First-principles data

Compound; Space group; System; Theory; Volume [A^3/atom]; measured
ordered ScHf₀.₅Zr₂.₅N₄; No. 139; -; N12; 11; -
TiRhIrCu; No. 216; -; r2SCAN; 14; -
RbCdIn₂Br₅; No. 140; -; r²SCAN+rVV10; 32; -
CsNa2As; Fm-3m; -; PBEsol; 28; -
ordered Sn₀.₅Si₀.₅O₂; No. 51; -; r2SCAN; 22; -
Y3Sc2Ga3O12; Ia-3d; -; r2SCAN; 12; -
ZnC₂N₂S₂; No. 12; -; rVV10; 17; -
Fe₄Zn₅; No. 139; -; r2SCAN; 13; -
C₁₆H₁₆CdN₆O₈; No. 2; -; r²SCAN+rVV10; 9; volume = 9.49 Å³/atom (173 K, diffraction)
Ba₂PtAu₃In₄; No. 115; -; r2SCAN; 26; -
Cr₁₂BP₃; No. 1; -; r2SCAN; 12; -
Cs₂TiSe₃; No. 63; biaxial ε∥ = -1%, (010) plane; r2SCAN; 35; -
ScHfP₂; No. 123; -; r2SCAN; 18; -
CuGa6Sb7Te8Cl24; P-1; -; r²SCAN+rVV10; 30; -
Mg4RhPd2; Cmmm; -; r2SCAN; 17; -
LiLa8Ag7O16; P-1; -; r²SCANh; 19; -
La₂MgS₃; No. 164; -; r2SCAN; 23; -
Tm₂Ir₃Ga₉; No. 63; -; r2SCAN; 16; -
SnB2O3F2; P31m; -; PBEsol; 10; -
Cu₃B₂P₂O₉(HPO₄)(OH)₂; No. 9; -; r²SCAN+U; 10; -
Mg₅Sc₂O₈; No. 139; -; r2SCAN; 10; -
MgLaCuP₂; No. 156; biaxial ε∥ = -0.8%, (112̄0) plane; PBEsol+D3(BJ); 19; -
SnZn₃SSe₃; No. 156; -; MACE-MPA-0 (machine-learned potential); 25; -
PdSnSe4; C2/m; started as C2/m; LDA; 22; -